First-principles data

r2SCAN+rVV10 run on CaP(10-10)/BaB₂Se₆(001) stack finished: ideal work of separation (W_sep) = 0.787 J m-2, minimum distance across the interface d_min = 2.39 Å, interface dipole potential = -1.42 eV
DFT (r2SCAN) run on GaNi₆Fe₃ in P2₁/m finished: Ga 4p PDOS per atom integrated over occupied states = 2.7, centroid of the occupied Ga 4p PDOS (EF = 0) = -4.49 eV
DFT (r2SCAN) run on Ga₂Pt₂CoMnTi₂ in P-4m2 finished: electric field gradient (EFG) Vzz at titanium nuclei = -0.71 ×10²¹ V/m², EFG asymmetry (Ti) = 0.27, magnitude of e²qQ/h at the Ti site = 4.25 MHz, highest NQR transition frequency for Ti = 0.905 MHz, EFG asymmetry (Mn) = 0.00
DFT (r2SCAN) run on Zn₂Pt₂Sr in P4/nmm finished: average QTAIM charge of Sr = 1.44 e, average QTAIM charge of Pt = -1.08 e, average QTAIM charge of Zn = 0.36 e
DFT (r2SCAN) run on beta-MoSi2 in P6222 finished: Wulff shape elongation = 1, equilibrium morphology flatness = 1, relative area of the most exposed facet family in the Wulff construction = 46 %, area-averaged γ of the equilibrium crystal shape (ECS) = 2.128 J m-2, ΔEf (5 nm particle) = -0.221 eV per atom, degree of sphericity of the equilibrium crystal habit = 0.97
HSE06+SOC run on Sr2InF7 in P21/c, holes (remark: The holes are so heavy that they may hop rather than move in bands, which the calculation assumes) finished: thermoelectric power at 600 K and a carrier density of 1e+18 cm⁻³ = 867 uV/K, thermoelectric power at 600 K and a carrier density of 1e+19 cm⁻³ = 669 uV/K, thermoelectric power at 600 K and a carrier density of 1e+20 cm⁻³ = 471 uV/K, thermoelectric power at 600 K and a carrier density of 1e+21 cm⁻³ = 272 uV/K
DFT (r2SCAN) run on RuGdO₄ in Pca2₁ finished: largest altermagnetic splitting between spin-up and spin-down bands = 0.18 eV, mean altermagnetic spin-splitting energy ⟨ΔE⟩ = 0.025 eV, energy by which the lowest altermagnetic ordering is favored over its best non-AM competitor = 1.4 meV per magnetic atom
PET-MAD-S 1.6 (machine-learned potential) run on Ga₃Al₅P₄As₄ in Cm finished: G_VRH = 42.08 GPa, VRH-averaged elastic modulus E = 105.5 GPa, VRH Poisson's ratio = 0.254, calculated Vickers hardness (empirical relation) = 6.354 GPa, longitudinal sound velocity vl (polycrystalline) = 5.948 km/s, polycrystalline transverse sound velocity = 3.415 km/s
DFT (r2SCAN) run on Sn2Pb2SSeTe2 in R-3m, 4 + 4 superlattice finished: average volume per atom = 30 Å³/atom
DFT (r2SCAN) run on La3Si2O8F in C2/c finished: K0 = 113 GPa
DFT (r2SCAN) run on Au₃CuBa₂Ge₄ in P-4m2 finished: optical dielectric constant (real part, 633 nm) = -4.1, optical dielectric constant (imaginary part, 633 nm) = 13
DFT (r2SCAN) run on ReAc₂O₆ in P2₁/c finished: energy above the hull (EAH) = 67 meV atom⁻¹, atomisation energy per atom = 6.41 eV per atom, crystallographic density Dx = 8.44 g/cm3, SOC-corrected formation energy = -2.889 eV per atom
r2SCAN and r2SCAN+rVV10 run on AgCsCl₂ in Cmcm finished: maximum polar LO phonon wavenumber = 224 cm⁻¹
r2SCAN+U and HSE06 run on WScCa₂O₆ in P2₁/c finished: centre of the most intense infrared absorption band = 236 cm⁻¹, intensity of the strongest IR band = 1267 km/mol, summed IR intensity ΣI_IR = 12162 km/mol, maximum polar LO phonon wavenumber = 763 cm⁻¹
hybrid DFT (HSE06) run on Na2LaYF8 in I-4m2 finished: calculated band-gap energy = 9.1 eV
r2SCAN+rVV10 shifted to the HSE06 gap run on CeBaCl₆ in C2/m finished: n∞ = 1.86, electronic dielectric constant = 3.48, 589 nm refractive index = 1.94, long-wavelength Δn = 0.106, birefringence (λ = 589 nm) = 0.132, Abbe coefficient = 12
DFT (r2SCAN) run on Sr2AgF8 in Immm finished: electron band mass = 5.30 m0
r2SCAN+rVV10 run on FrAg2AuS2 in C2/m finished: nearest-neighbour bond length d(Au–S) = 2.33 Å, nearest-neighbour bond length d(Ag–S) = 2.39 Å, nearest-neighbour bond length d(Fr–S) = 3.66 Å
DFT (r2SCAN) run on (001) CsMgCl₃·6H₂O surface in C2/c, a half layer of CsCl₂ termination above H, from the bulk band edges finished: surface electron affinity (EA) = 1.6 eV
DFT (r2SCAN) run on SnAg₆Mg₈ in R-3 finished: average volume per atom = 21 Å³/atom
r2SCAN+U run on NaCrO₅P in C2/c finished: average volume per atom = 11 Å³/atom
hybrid DFT (HSE06) run on AlCrS3 in Cmc21 finished: calculated band-gap energy = 2.1 eV
rVV10 run on V₂S₃Se in Pm finished: wavenumber of the lowest-lying optical phonon at the Brillouin zone centre (negative if imaginary) = 103.2 cm⁻¹
DFT (r2SCAN) run on CuNi₂La₂ in P4/mbm finished: formation enthalpy = -0.2 eV per atom
DFT (r2SCAN) run on MgHgBeSe₃ in Imm2 finished: hole effective mass (harmonic mean over directions) = 0.360 m0
DFT (r2SCAN) run on PdAgSn in P4/nmm finished: width of the photon-energy range with hyperbolic dispersion = 0.00 eV, absorptive part ε2 of the interband dielectric function averaged from 800 to 2500 nm = 23
DFT (r2SCAN) run on GaSc₄YN₆ in P3m1 finished: formation enthalpy = -1.8 eV per atom
r2SCAN+rVV10 with HSE06 band edges run on C₁₂H₁₂CdCl₂N₂O₂ in P-1, vacancy on the O sublattice, in equilibrium with the phases into which the crystal would decompose finished: defect formation energy of the 0 charge state for EF at the valence band edge = 0.28 eV
hybrid DFT (HSE06) run on (110) AlGaCu₂Te₄ surface in I-4, CuGaTe₂ termination above CuAlTe₂, from the bulk band edges finished: surface electron affinity (EA) = 3.6 eV
hybrid DFT (HSE06) run on HgMoO₄ (mercury(II) molybdate) in P2/c finished: average volume per atom = 13 Å³/atom [experiment: HgMoO4 (C2/c): volume = 13.58 Å³/atom (diffraction)]
r2SCAN+U run on W₂NiO₆ in Pbcn finished: calculated band-gap energy = 1.2 eV
DFT (r2SCAN) run on Zr5Zn4Si4 in I4/m finished: Zr 4d PDOS per atom integrated over occupied states = 3.3, centroid of the occupied Zr 4d PDOS (EF = 0) = -2.05 eV, Zn 3d PDOS per atom integrated over occupied states = 9.9, centroid of the occupied Zn 3d PDOS (EF = 0) = -7.96 eV, Si 3p PDOS per atom integrated over occupied states = 3.3, centroid of the occupied Si 3p PDOS (EF = 0) = -3.36 eV